Computed values

Within DFT-r2SCAN, hexagonal LaPdAl intermetallic (P-62m, no. 189) is found to have a volume of 22 Å³ per atom.
tetragonal Sc5MgAg4 intermetallic (P4/mmm, no. 123) was studied in DFT-r2SCAN, where its volume equals 21 Å³ per atom.
PdGaAl (F-43m) was studied in DFT-r2SCAN, where its volume equals 17 Å³ per atom.
Within SevenNet-0 (machine-learned potential), orthorhombic TiGa2 intermetallic (Cmmm, no. 65) is found to have a volume of 16 Å³ per atom.
Within DFT-r2SCAN, monoclinic Li3AgHg intermetallic (C2/c, no. 15) is found to have a volume of 17 Å³ per atom.
CoNi3Ge2Si2 (Amm2) was studied in SevenNet-0 (machine-learned potential), where its volume equals 12 Å³ per atom.
Within DFT-r2SCAN, tetragonal tantalum oxide (TaO2) (I41/amd, no. 141) is found to have a volume of 12 Å³ per atom. In experiments on TaO2 (I41/a), the volume is 11.31 Å³/atom (diffraction).
Within r2SCAN+rVV10, KBa7Bi2SbTe3 (P21/m) is found to have a volume of 44 Å³ per atom.
Within DFT-r2SCAN, monoclinic NbV3W intermetallic (C2/m, no. 12) is found to have a volume of 15 Å³ per atom.
orthorhombic lead oxide (Pb3O4) (Pbam, no. 55) was studied in DFT-r2SCAN, where its volume equals 17 Å³ per atom. Experimentally, Pb3O4 (P42/mbc) has a volume of 18.20 Å³/atom (293 K, diffraction).
Within r2SCAN+rVV10, monoclinic C7H7FN2S (P21/c, no. 14) is found to have a volume of 10 Å³ per atom.
trigonal FeCo intermetallic (P-3m1, no. 164) was studied in DFT-r2SCAN, where its volume equals 11 Å³ per atom. As measured, FeCo (Pm-3m) has a volume of 11.66 Å³/atom (diffraction).
Within DFT-r2SCAN, Ga5C (P-1) is found to have a volume of 19 Å³ per atom.
Within DFT-r2SCAN, rhombohedral iron cobalt germanide (Fe2Co2Ge) (R-3m, no. 166) is found to have a volume of 12 Å³ per atom.
Within DFT-r2SCAN, cubic platinum oxide (Pt3O4) (Pm-3n, no. 223) is found to have a volume of 13 Å³ per atom.
Within DFT-r2SCAN, orthorhombic dysprosium manganese boride (DyMnB4) (Pbam, no. 55) is found to have a volume of 10 Å³ per atom.
Within DFT (LDA), hexagonal zinc telluride (ZnTe) (P63/mmc, no. 194) is found to have a volume of 23 Å³ per atom. Experimentally, ZnTe (F-43m) has a volume of 28.22 Å³/atom (diffraction).
Within r2SCAN+rVV10, monoclinic rubidium potassium ruthenium sulfide (RbKRu2S4) (C2, no. 5) is found to have a volume of 25 Å³ per atom.
orthorhombic ZrVZn intermetallic (Pmma, no. 51) was studied in DFT-r2SCAN, where its volume equals 17 Å³ per atom.
hcp Al (P63/mmc) (+0.8% uniaxial strain along [0001]) was studied in DFT-HSE06 (remark: doubtful: the k-mesh, or the interpolation on it, may be too coarse), where its volume equals 16 Å³ per atom. Measurements on unstrained Al (Fm-3m) find a volume of 16.41 Å³/atom (diffraction).
MoRu12 (Im-3) (+1.5% biaxial strain in the (001) plane) was studied in PET-OMat-S (machine-learned potential), where its volume equals 15 Å³ per atom.
Within DFT-r2SCAN, orthorhombic Cr3Pt13 intermetallic (Amm2, no. 38) (remark: not the ground state) is found to have a volume of 15 Å³ per atom.
Within r2SCAN+rVV10, tetragonal thallium neptunium oxide (Tl4NpO5) (I4/m, no. 87) is found to have a volume of 19 Å³ per atom.
Within DFT-PBEsol, orthorhombic strontium rhodium phosphide (Sr4Rh3P) (Pmm2, no. 25) is found to have a volume of 26 Å³ per atom.
hexagonal iron silicide (FeSi2) (P6/mmm, no. 191) was studied in r2SCAN+rVV10, where its volume equals 13 Å³ per atom. Experimentally, FeSi2 (P4/mmm) has a volume of 12.47 Å³/atom (diffraction).
Within DFT-PBEsol, ScAg5 (Amm2) is found to have a volume of 17 Å³ per atom.
tetragonal SrCuTeF (P4/nmm, no. 129) (under uniaxial strain of +1.2% in the [100] direction) was studied in DFT (LDA), where its volume equals 19 Å³ per atom.
Within DFT-r2SCAN, triclinic Li4TeO5 (P-1, no. 2) is found to have a volume of 9 Å³ per atom. Measurements on Li4TeO5 (P-1) find a volume of 9.12 Å³/atom (diffraction).
monoclinic In2PbGeTe2 (Cm, no. 8) (+2% (001) biaxial strain) was studied in vdW-DF3-opt2, where its volume equals 36 Å³ per atom.
Within DFT-HSE06, rhombohedral Au6In5Bi intermetallic (R32, no. 155) (under uniaxial strain of +4.5% in the [1-100] direction) is found to have a volume of 23 Å³ per atom.
tetragonal Nb6TlIn intermetallic (P-4m2, no. 115) (SL with (m, n) = (2, 2)) was studied in DFT-r2SCAN, where its volume equals 19 Å³ per atom.
Within DFT-r2SCAN, In4PAsSb2 (Cm) is found to have a volume of 31 Å³ per atom.